Measured properties

When CeAl (Pm-3m, Z = 1) is measured, the unit cell volume is 57 Å³. When BaRuO3 (4H, P63/mmc, 20 atoms per cell) is measured, the unit cell volume is 270 Å³. When PNCl2 (Pnma, 48 atoms per cell, diffraction) is measured, the unit cell volume is 1140 Å³. When H6C4S2N4O3 (P-1, Z = 2, 100 K, diffraction) is measured, the unit cell volume is 411 Å³. Researchers measured HfGeO4 (I41/a, 24 atoms per cell, diffraction) and found that its unit cell volume is 248 Å³. Researchers measured SrGe (Cmcm, Z = 4) and found that its unit cell volume is 228 Å³. When Al3Ti (D022, I4/mmm, 8 atoms per cell) is measured, the unit cell volume is 126 Å³. When LaZnPO (P4/nmm, Z = 2, powder) is measured, the unit cell volume is 145 Å³. When CeH14Cl3O7 (P-1, Z = 2, 120 K, diffraction) is measured, the unit cell volume is 537 Å³. When Cr2CdO4 (cF56, Fd-3m, 56 atoms per cell) is measured, the unit cell volume is 638 Å³. When Ba2CaWO6 (I4/m, Z = 2, powder X-ray diffraction) is measured, the unit cell volume is 296 Å³. When Be2BHO4 (Pbca, Z = 8, diffraction) is measured, the unit cell volume is 529 Å³. When Co3C (Pnma, Z = 4, diffraction reference data) is measured, the unit cell volume is 149 Å³. Researchers measured C7H5NO5 (P-1, Z = 2, 120 K, diffraction) and found that its unit cell volume is 357 Å³. Researchers measured KDyO2 (α-NaFeO2 type, R-3m, hexagonal axes, Z = 3, X-ray powder diffraction) and found that its unit cell volume is 194 Å³. When C2H6O4NS2Cl (P21/c, Z = 4, 173 K, diffraction) is measured, the unit cell volume is 748 Å³. When GaSb (sphalerite, F-43m, Z = 4, 298 K) is measured, the unit cell volume is 226 Å³. When LaSb2Au (P4/nmm, 8 atoms per cell, diffraction) is measured, the unit cell volume is 205 Å³. When GaCo (Pm-3m, Z = 1, diffraction) is measured, the unit cell volume is 24 Å³. Researchers measured Mg (hcp, P63/mmc, 2 atoms per cell, 298 K) and found that its unit cell volume is 46 Å³. When ScN (NaCl type, Fm-3m, 8 atoms per cell, 298 K) is measured, the unit cell volume is 91 Å³. When MnNiSb (F-43m, 12 atoms per cell, diffraction) is measured, the unit cell volume is 208 Å³. When Ti3Al (α2, P63/mmc, Z = 2, polycrystal, phase in two-phase Ti-Al alloy with about 1 at.% Cr and 0.5 at.% O, X-ray diffraction) is measured, the unit cell volume is 132 Å³. When CsVCl3 (CsNiCl3 type, P63/mmc, Z = 2) is measured, the unit cell volume is 273 Å³.